The first ionisation energy is 6.83 eV for hafnium and 6.63 eV for zirconium.